DFT results

calcite-type AlBO3 (R-3c) by r2SCAN → rms displacement along one axis at 298 K (Al) 0.055 Å, rms displacement along one axis at 298 K (B) 0.058 Å, rms displacement along one axis at 298 K (O) 0.059 Å
tetragonal PbClF(001)/cubic Cu3TaSe4(100) heterointerface by r2SCAN+rVV10 with HSE06 band edges → valence offset (film less substrate) -2.80 eV, conduction offset (film less substrate) -0.904 eV
Al(001) on VB(111) (CrB structure) by r2SCAN+rVV10 → work of separation 3.32 J/m², work of adhesion (at most twice the metal's surface energy) 2.39 J/m², contact angle 0 degrees, spacing 1.65 Å
BaZnIn (P-6m2, no. 187) by r2SCAN → electrons per atom (filled shells, In 5p) 3.2, band centre from the Fermi level (filled shells, In 5p) -1.45 eV
YMn3Al9 (C2/m, no. 12) by r2SCAN → elastic constant (C44) 86.2 GPa, elastic constant (C55) 69.2 GPa, elastic constant (C66) 67.5 GPa, elastic constant (C15) 4.2 GPa, elastic constant (C25) -5.4 GPa, elastic constant (C35) -4.6 GPa
LaV2Al20 (Fd-3m, no. 227), (100) surface plane, terminated by 2 Al, with LaAl4 beneath by r2SCAN → work function 4.0 eV
Mn5Ti3O16 (Cm) by r2SCAN+U → elastic constant (C44) 67.9 GPa, elastic constant (C55) 73.9 GPa, elastic constant (C66) 96.0 GPa, elastic constant (C15) 2.9 GPa, elastic constant (C25) -1.9 GPa, elastic constant (C35) 1.0 GPa
alpha-PdBi2 by r2SCAN+rVV10 → volume 25 Å³/atom; vs lab value: volume = 24.95 Å³/atom (diffraction)
Ti3TaC4 (Pm-3m, no. 221) by r2SCAN → mean linear thermal expansion at 300 K 5.6 ppm/K, mean linear thermal expansion from 300 to 1000 K 7.0 ppm/K, fully quasi harmonic thermal expansion at 300 K 5.7 ppm/K, mean Gruneisen parameter at 300 K 1.67, thermal pressure at 300 K 4.7 MPa/K, zero point swelling 0.67 % of volume
Ruddlesden-Popper SrSm2Al2O7 by r2SCAN → nearest neighbours (Al–O) 1.86 Å, nearest neighbours (Sm–O) 2.32 Å, nearest neighbours (Sr–O) 2.62 Å
IrCo5Ag2 (Amm2, no. 38), +0.5% [001] uniaxial strain by PBEsol+DMFT → largest lasting moment of a d shell in the paramagnet 1.569 μB, largest instantaneous moment of a d shell 1.845 μB
Rb4LiMn3Br12 (Im-3m) by r2SCAN → mean spins with what they induce (Mn) 4.66 μB
R-3c LaAlO3(0001) on P42/mnm TiO2(101) by r2SCAN+rVV10 → work of separation 1.91 J/m², shortest distance across 1.88 Å, interface dipole -1.06 eV
Ca(OH)I (C2/m, no. 12) by r2SCAN+rVV10 → mean Bader basin volume (Ca) 13.5 Å³, mean Bader basin volume (O) 17.5 Å³, mean Bader basin volume (H) 2.9 Å³, mean Bader basin volume (I) 48.4 Å³
Na2ZnGeO4 (Pc, no. 7) by r2SCAN → highest polar longitudinal frequency 796 cm-1
Ba2AuGa4Ge3 (P-4m2, no. 115) by r2SCAN → states at the Fermi level per eV per atom of its element (Ba 5d) 0.38, states at the Fermi level per eV per atom of its element (Au 5d) 0.082, states at the Fermi level per eV per atom of its element (Ga 4s) 0.11, states at the Fermi level per eV per atom of its element (Ga 4p) 0.28, states at the Fermi level per eV per atom of its element (Ge 4s) 0.068, states at the Fermi level per eV per atom of its element (Ge 4p) 0.23